{"formula": "ordered Sn0.125Si0.875", "sg": "P-43m", "xc": "GFN1-xTB (tight binding)", "average volume per atom [Å3/atom]": 23}
{"formula": "AlGe2Sc2", "sg": "P4/mbm", "xc": "DFT (PBE)", "average volume per atom [Å3/atom]": 18}
{"formula": "InP", "lab value": "volume = 25.03 Å³/atom (diffraction)", "xc": "PET-MAD-S 1.6 (machine-learned potential)", "average volume per atom [Å3/atom]": 26}
{"formula": "KS2Tl", "sg": "I-42d", "xc": "HSE06 hybrid DFT", "average volume per atom [Å3/atom]": 31}
{"formula": "zincblende SZn", "case": "P = 5 GPa", "lab value": "SZn (F-43m) at ambient pressure: volume = 19.78 Å³/atom (diffraction)", "xc": "DFT (PBEsol)", "average volume per atom [Å3/atom]": 18}
{"formula": "BNTi3", "sg": "Cmcm", "xc": "r2SCAN meta-GGA", "average volume per atom [Å3/atom]": 12}
{"formula": "Li5S4Tl", "sg": "R-3m", "xc": "r2SCAN meta-GGA", "average volume per atom [Å3/atom]": 19}
{"formula": "HgSSeZn", "sg": "P3m1", "xc": "PET-OMAD-S (machine-learned potential)", "average volume per atom [Å3/atom]": 24}
{"formula": "Cd2I6Mn", "sg": "Pm", "xc": "r2SCAN+U", "average volume per atom [Å3/atom]": 38}
{"formula": "zincblende Si0.5Ge0.5", "case": "under biaxial strain of +0.5% in the (001) plane", "xc": "DFT-LDA", "average volume per atom [Å3/atom]": 21}
{"formula": "AcBa2O6Pa", "sg": "R-3", "xc": "r2SCAN+rVV10", "average volume per atom [Å3/atom]": 18}
{"formula": "Ca3N2", "sg": "I4/mmm", "xc": "r2SCAN meta-GGA", "average volume per atom [Å3/atom]": 19}
{"formula": "AgI2NaO6", "sg": "R3", "xc": "r2SCANh", "average volume per atom [Å3/atom]": 16}
{"formula": "O6WY2", "sg": "P212121", "lab value": "volume = 12.98 Å³/atom (diffraction)", "xc": "r2SCAN+rVV10", "average volume per atom [Å3/atom]": 13}
{"formula": "rutile O2Sn", "case": "initial symmetry Pnnm", "lab value": "volume = 11.97 Å³/atom (diffraction)", "xc": "BLYP", "average volume per atom [Å3/atom]": 13}
{"formula": "C4HfReScW", "sg": "P3m1", "xc": "r2SCAN meta-GGA", "average volume per atom [Å3/atom]": 11}
{"formula": "AsGa", "case": "-0.5% strain applied along the [110] axis", "lab value": "unstrained AsGa (F-43m): volume = 22.59 Å³/atom (diffraction)", "xc": "WC", "average volume per atom [Å3/atom]": 23}
{"formula": "AlGa2N3", "sg": "P3m1", "xc": "DFT (PBEsol)", "average volume per atom [Å3/atom]": 11}
{"formula": "SiSr2", "sg": "Pnma", "lab value": "volume = 33.35 Å³/atom (diffraction)", "xc": "DFT (PBEsol)", "average volume per atom [Å3/atom]": 32}
{"formula": "As2Cl8O3Te2", "sg": "I-4", "xc": "r2SCAN+rVV10", "average volume per atom [Å3/atom]": 26}
{"formula": "F4OReSr", "sg": "C2/c", "xc": "r2SCAN meta-GGA", "average volume per atom [Å3/atom]": 16}
{"formula": "InSb", "lab value": "volume = 34.12 Å³/atom (diffraction)", "xc": "r2SCAN meta-GGA", "average volume per atom [Å3/atom]": 35}
{"formula": "CaH6Sr2", "sg": "P-62m", "xc": "r2SCAN meta-GGA", "average volume per atom [Å3/atom]": 14}
{"formula": "Br3CaGa", "sg": "R3c", "xc": "optB86b-vdW", "average volume per atom [Å3/atom]": 33}
{"formula": "FeO8SbV2", "sg": "Immm", "xc": "r2SCAN+U", "average volume per atom [Å3/atom]": 10}
{"formula": "CoCrFeS4", "sg": "P4122", "xc": "r2SCAN meta-GGA", "average volume per atom [Å3/atom]": 17}
{"formula": "AgLaSn", "sg": "P63mc", "xc": "r2SCAN meta-GGA", "average volume per atom [Å3/atom]": 27}
{"formula": "AlN3ScY", "sg": "P3m1", "xc": "r2SCAN meta-GGA", "average volume per atom [Å3/atom]": 11}
{"formula": "PtSiZr", "sg": "F-43m", "lab value": "PtSiZr (Pnma): volume = 16.17 Å³/atom (295 K, diffraction)", "xc": "revTPSS", "average volume per atom [Å3/atom]": 19}
{"formula": "CuF6NaNi", "sg": "P21", "xc": "r2SCAN+U", "average volume per atom [Å3/atom]": 12}
{"formula": "Ir2PtRh", "sg": "P4mm", "xc": "DFT (PBEsol)", "average volume per atom [Å3/atom]": 14}
{"formula": "YThTe4I", "sg": "Amm2", "xc": "r2SCAN+rVV10", "average volume per atom [Å3/atom]": 35}